DFT results

We ran r²SCAN on CrNiPt (Imm2) and found that its calculated electronic band gap is 0.00 eV.

We ran r²SCAN on intermetallic Ca$_{2}$Pt$_{2}$ZnSn$_{3}$ (Cm, monoclinic) and found that its bare conduction-electron plasma energy E$_{p}$ is 4.14 eV, its minimum Drude plasma frequency over polarization directions is 3.63 eV, its lowest plasmon energy is 13.11 eV, its localised surface plasmon Q factor (−ε$_{1}$/ε$_{2}$) for 633 nm light is 0.00, its solar-weighted absorptance of an optically thick sample is 44 % and its luminous transmittance T$_{lum}$ for a 10 nm thin film is 27 %.

When C2/m As$_{2}$Te$_{3}$(201) grown on I$\bar{4}$2m Cu$_{2}$CdGeTe$_{4}$(001) is calculated with r²SCAN+rVV10 with HSE06 band edges, the valence-band edge of As$_{2}$Te$_{3}$ above that of Cu$_{2}$CdGeTe$_{4}$ is -0.44 eV and the conduction-band edge of As$_{2}$Te$_{3}$ above that of Cu$_{2}$CdGeTe$_{4}$ is -0.30 eV.

When pyrochlore Pr$_{2}$Ir$_{2}$O$_{7}$ is calculated with r²SCAN, the hydrostatic bulk modulus is 206 GPa. Measurements on it find a bulk modulus of 181.2 GPa (pyrochlore, powder, 300 K, high-pressure synchrotron XRD).

We ran r²SCAN+rVV10 on an I4$_{1}$/amd Mg$_{2}$NF(001)/Pm$\bar{3}$m SrTiO$_{3}$(100) junction and found that its work of separation (WoS) is 1.66 J/m², its shortest interatomic distance across the interface is 1.80 Å and its potential step due to the interface dipole is 0.262 eV.

We ran r²SCAN on the molybdenum iron silicide MoFeSi (F$\bar{4}$3m, cubic) (for T = 600 K) and found that its upper cut-off frequency enclosing 50% of the integrated spectral thermal conductivity κ(ω) is 128 1/cm and its upper cut-off frequency enclosing 90% of the integrated spectral thermal conductivity κ(ω) is 264 1/cm.

We ran r²SCAN on KBO$_{2}$ (R$\bar{3}$c, rhombohedral) and found that its LTC in the direction of easiest heat flow at room temperature from the phonon Boltzmann equation at the r2SCAN level is 1.13 W/m·K.

When the (010) surface of Pd5Se (C2/m) (8.7 Å film) is calculated with r²SCAN, the γ$_{surf}$ is 1.10 J/m².

When Nb4Mo2Si3Ge (Cm) is calculated with PBEsol, the N(E) within ~0.4 eV of E$_{F}$ is 0.634 states/eV per atom and the configurational energy (Amm2 ordering taken as zero) is 1.191 meV atom⁻¹.

We ran r²SCAN+rVV10 on amorphous Hf$_{0.52}$Zr$_{0.31}$Si$_{0.17}$O$_{2}$ (remark: a learned potential made the glass) and found that its material density is 6.952 g/cm³, its modulus of elasticity in tension is 123.698 GPa, its mean number of nearest neighbours around a cation is 5.960, its average bond length d$_{avg}$ is 2.057 Å and its energy of formation is -3.562 eV per atom.

We ran r²SCAN+rVV10 on a Cmcm MgTi$_{2}$O$_{5}$(001)/R$\bar{3}$m KNdS$_{2}$(0001) junction and found that its work of separation (WoS) is 0.297 J/m², its shortest interatomic distance across the interface is 2.63 Å and its potential step due to the interface dipole is 1.76 eV.

We ran r²SCAN+U on a chemically disordered alloy of ZnFe$_{0.5}$Cr$_{1.5}$O$_{4}$ (Fd$\bar{3}$m, cubic) and found that its D$_{calc}$ is 5.35 g/cm³.